DFT results

* Y3TeO7 (Cmcm): DFT-r2SCAN volume 13.6 Å³ per atom
* beta-C2S (P2$_{1}$/c): DFT-r2SCAN volume 12.3 Å³ per atom; vs experiment: volume = 12.32 Å³/atom (diffraction)
* Ba$_{2}$Pt$_{3}$Sn$_{4}$Zn (P$\bar{4}$m2): DFT-r2SCAN volume 24.4 Å³ per atom
* MgNY$_{3}$ (Pm$\bar{3}$m): DFT-PBEsol volume 22.4 Å³ per atom
* monoclinic copper germanium sulfide: r²SCAN+rVV10 volume 18.1 Å³ per atom
* Ba2SbAsO6 (Fm-3m): DFT-HSE06 volume 13.9 Å³ per atom
* GaS$_{3}$Sr (P2$_{1}$/c): DFT-r2SCAN volume 23.5 Å³ per atom
* La2Au6Sn (P-3m1): DFT-r2SCAN volume 22.7 Å³ per atom
* Cu$_{5}$Pt (Cmmm), at 5 GPa: AM05 volume 11.6 Å³ per atom
* Br$_{2}$HoS$_{2}$Sm (Pmm2): r²SCAN+rVV10 volume 29.5 Å³ per atom
* Ti2Mo2CN (Imm2), -4.5% biaxial strain in the (100) plane: optB88-vdW volume 12.1 Å³ per atom
* O$_{6}$SZn$_{7}$ (P2$_{1}$): DFT-r2SCAN volume 12.7 Å³ per atom
* K$_{4}$Np$_{3}$O$_{12}$Sm (P$\bar{1}$): r²SCAN+U volume 15.9 Å³ per atom
* ordered Hg$_{0.5}$Cd$_{0.5}$Se (Pmc2$_{1}$): PET-OMat-S (machine-learned potential) volume 30.4 Å³ per atom
* Mn$_{5}$N$_{5}$Ni (P4/mmm): DFT-r2SCAN volume 9.5 Å³ per atom
* F$_{2}$Mg$_{2}$N$_{2}$Ti (R$\bar{3}$m): DFT-r2SCAN volume 10.7 Å³ per atom
* silver bismuth tungstate (I$\bar{4}$): DFT-r2SCAN volume 13.5 Å³ per atom
* Ga$_{4}$La$_{2}$Ni$_{3}$Zn (P$\bar{4}$m2): DFT-r2SCAN volume 17.9 Å³ per atom
* AlPSeZn (R3m), +2.4% biaxial strain in the (0001) plane: DFT-PBEsol volume 22.0 Å³ per atom
* GaN$_{4}$PZn$_{2}$ (I$\bar{4}$), +2% biaxial strain in the (001) plane: DFT (LDA) volume 10.5 Å³ per atom
* Zr2V2SSe7 (P3m1): rev-vdW-DF2 volume 22.2 Å³ per atom
* Mn2S3 (R-3c), at 6 GPa: DFT-PBEsol volume 13.7 Å³ per atom
* Er$_{2}$MoO$_{6}$ (C2/c): DFT-r2SCAN volume 12.3 Å³ per atom; vs experiment: volume = 12.58 Å³/atom (diffraction)
* AuMnNi$_{2}$ (P4/mmm): DFT-r2SCAN volume 13.0 Å³ per atom